{"formula": "MnZrO3", "sg": "R3c", "case": "gap: own, wavelength: 370, thickness: 500", "xc": "r2SCAN with independent particles and r2SCAN's gap, at long wavelengths", "index of refraction n(λ → ∞) at the independent-particle level": 2.22, "IPA birefringence Δn(0) in the static limit": 0.060}
{"formula": "TlInS2-III", "sg": "P63/mmc", "case": "gap: HSE06, wavelength: 589, thickness: 500", "lab value": "TlInS2 (C2/c): refractive index 2.7 (at 700 nm, in the basal plane, 300 K, reflection and transmission)", "xc": "r2SCAN+rVV10 with independent particles and HSE06's gap, at long wavelengths", "index of refraction n(λ → ∞) at the independent-particle level": 2.95, "IPA birefringence Δn(0) in the static limit": 0.290}